* C10H12N2 (Cc): r2SCAN+rVV10 V/N 8 Å³/atom; vs measured: volume 8.86 Å³/atom (100 K, diffraction)
* titanium palladium silicide Ti2PdSi2 (P4/mbm): DFT-r2SCAN shear elastic modulus 103 GPa, tensile modulus 256 GPa, Poisson's ratio 0.25, crystallographic density Dx 5.83 g/cm3, bulk modulus under hydrostatic loading 167 GPa, universal anisotropic index 0.31